Calculated properties

With r2SCAN, we obtain for Mg3MoN4 [No. 31] an isotropic average of the static dielectric tensor of 9.5, an average polar phonon energy of 85 meV and a mean phonon frequency of 53 meV.

Calculations on Gd3GaO6 [Cmc21] with r2SCAN yield a Gd phonon band center of 140 cm⁻¹, a Ga phonon band center of 250 cm⁻¹ and an O phonon band center of 411 cm⁻¹.

With LDA, we obtain for Li2TlAsBr6 [No. 148] an E_form of -1.21 eV atom⁻¹.

Calculations on the Sr3BiN(110)/CaPtO3(110) interface with r2SCAN+rVV10 with HSE06 band edges yield a CBM of Sr3BiN relative to CaPtO3 of -1.43 eV.

With HSE06, we obtain for Cu2AlBSe4 [No. 82] a computed Eg of 2.65 eV.

With B1WC, we obtain for Ca4PbGeO8 [No. 65] a computed Eg of 3.36 eV.

Calculations on Ca2Ag2Zn15 [No. 166] with r2SCAN yield a N_3d(EF) of Ca in states/(eV·Ca atom) of 0.65, a N_4d(EF) of Ag in states/(eV·Ag atom) of 0.040 and a N_3d(EF) of Zn in states/(eV·Zn atom) of 0.008.

With r2SCAN, we obtain for Pt-for-Ti substitution at the TiSi2(311)/Si(111) interface, TiSi2 in the C54 phase (0.43 × 10¹⁴ atoms per square centimeter) (remark: another sort of site lies lower; the contact is strongly strained; an idealized interface; this method failed its lab check) an interface segregation energy relative to bulk C54-TiSi2 of -1.48 eV.

With r2SCAN+SOC, we obtain for electrons as charge carriers in YAg3Te3 [No. 148] (remark: The undoped crystal's own electrons and holes change the coefficient by 10 μV/K or more up to 10¹⁸ per cm³ at 900 K, and the second set's often at heavier doping and lower temperature too. Those values hang on the gap, and on giving electrons and holes the same relaxation time. r2SCAN usually makes a gap too narrow. HSE06 gives these bands a gap of 1.48 eV) a Seebeck coefficient α for a doping density of 1e+18/cm³ at 900 K of -710 uV/K, a Seebeck coefficient α for a doping density of 1e+19/cm³ at 900 K of -531 uV/K, a Seebeck coefficient α for a doping density of 1e+20/cm³ at 900 K of -336 uV/K and a Seebeck coefficient α for a doping density of 1e+21/cm³ at 900 K of -152 uV/K.

With r2SCAN+rVV10, we obtain for BaSr2Bi2 [No. 164] a F_vib(50 K) of 13 meV atom⁻¹, a F_vib(100 K) of 3 meV atom⁻¹, a F_vib(200 K) of -33 meV atom⁻¹, a F_vib(298 K) of -81 meV atom⁻¹, a F_vib(600 K) of -272 meV atom⁻¹ and a F_vib(1000 K) of -585 meV atom⁻¹.

With r2SCAN, we obtain for Nb4AlB [No. 124] a plasma frequency ωp of 3.10 eV, an rms electron group velocity at EF of 3.24 ×10⁵ m/s, a bulk resistivity × electron mean free path of 17.6 ×10⁻¹⁶ Ω m², a lowest free-carrier plasma energy of 2.81 eV, a maximum Drude plasma frequency of 3.61 eV and a product of resistivity and electron mean free path along the most favourable axis of 13.8 ×10⁻¹⁶ Ω m².

Calculations on a sheet of Ge2STe [Pmc21] (4 layers) with rSCAN (remark: doubtful) yield an effective mass of electrons of 0.55 m_0.

With HSE06, we obtain for wurtzite copper(I) iodide [No. 186] an electronic dielectric constant of 5.07, an optical refractive index of 2.25, a birefringence Δn of 0.024, a sub-bandgap reflectance of 0.148 and an electronic part of the polarisability (αel) of 7.35 Å³ per formula unit. Measurements on CuI (F-43m) find an electronic permittivity of 5.5 (optical dielectric constant) and a refractive index of 2.437 (at 488 nm).

With r2SCAN+rVV10, we obtain for C7H3NO4Pb [No. 14] an effective electron mass in the b direction of 2.1 m_0 and an electron m* at 2° relative to the a axis of 16 m_0.

With r2SCAN+rVV10, we obtain for La4GeAsS2 [P2/m] an elastic constant C44 of 59.4 GPa, an elastic constant C55 of 58.0 GPa, an elastic constant C66 of 44.9 GPa, an elastic constant C15 of -22.7 GPa, an elastic constant C25 of 19.6 GPa and an elastic constant C35 of -0.1 GPa.

Calculations on ordered NbW0.5Mo0.5 [No. 225] with LDA yield a N(E) within ~0.2 eV of EF of 0.587 states/eV per atom and a mean magnitude of the group velocity on the Fermi surface of 8.115 10⁵ m/s.

Calculations on CaLaPd2P2 [No. 194] with r2SCAN yield a volume of 20.4 A^3/atom.

Calculations on cubic barium calcium tungstate with r2SCAN shifted to the HSE06 gap yield an E_onset (direct absorption, α = 10/μm) of 4.85 eV, a direct optical absorption coefficient α at λ = 589 nm of 0.00 per μm and a limiting efficiency of a 0.5-micrometre-thick solar cell based on the direct absorption spectrum of 0.0 %.

With PBEsol, we obtain for a slab cut parallel to the (001) plane of sodium monophosphide (slab thickness of about 10 Å) an E_vac − E_CBM of 1.52 eV.

Calculations on BeZn2O3 [No. 44] with PET-OMat-S (machine-learned potential) yield a volume of 10.3 A^3/atom.

With HSE06+SOC, we obtain for electrons as charge carriers in ZrNb3O6 [No. 148] a (PF/τ)_max (300 K) of 12 ×10¹⁰ W/(m K² s), a (PF/τ)_max (600 K) of 12 ×10¹⁰ W/(m K² s) and a (PF/τ)_max (900 K) of 10 ×10¹⁰ W/(m K² s).

With HSE06, we obtain for (CH3NH3)2KRuBr6 [P-3m1] a maximum magnitude of the atomic-sphere moment μ(Ru) of 0.83 μ_B.

Calculations on TiRhPdCu [No. 47] with r2SCAN yield an average Bader volume per Ti atom of 9.2 Å3, an average Bader volume per Rh atom of 17.1 Å3, an average Bader volume per Pd atom of 16.7 Å3 and an average Bader volume per Cu atom of 11.8 Å3.

With r2SCAN, we obtain for ordered Sr0.5Ca0.5 [No. 129] a magnetic moment of 0.17 μB per atom.

With r2SCAN, we obtain for TiNbZnIn [Pmmm] a bulk modulus of 129 GPa.

With PBEsol, we obtain for PtZn3 [No. 59] a volume of 13.8 A^3/atom.

With the study of adsorption in the RPA (on RPBE's orbitals and r2SCAN+rVV10's structures), we obtain for the (110) surface of BeSnP2 [No. 122] (sites: 1) an adsorption energy of CO in the random phase approximation of -0.21 eV.

With a hybrid's calculation of manganese's light (HSE06 ΔSCF on r2SCAN+U's structure, scaled to measurement), we obtain for Cs2MgCl4 [No. 62] a Mn²⁺ emission energy of 2.21 eV.

With r2SCAN, we obtain for neutral v_Nb in columbite magnesium niobate (Nb-rich limit) a formation energy without structural relaxation of 18.95 eV and a total magnetic moment change ΔM of 1 μ_B.

Calculations on CaYCuSe2S [No. 63] with r2SCAN yield an average longitudinal optical (LO) phonon energy of 29 meV.

Calculations on Cs2AgHgCl6 [No. 139] with r2SCAN+rVV10 yield a Pugh's ductility index (B/G) of 1.75, a compressional wave velocity of 2.92 km s⁻¹, a transverse speed of sound of 1.66 km s⁻¹, a vm of 1.85 km s⁻¹, a Debye characteristic temperature of 179 K and a minimum lattice thermal conductivity of 0.37 W/(m·K).

Calculations on Ca on In's site in bixbyite In2O3 [Ia-3] (site 24d at 0.28 0 0.25, in the growth that favours it most) with r2SCAN with HSE06 band edges (remark: further charges may be stable) yield a defect formation energy at the valence band maximum (q = -1) of 2.94 eV.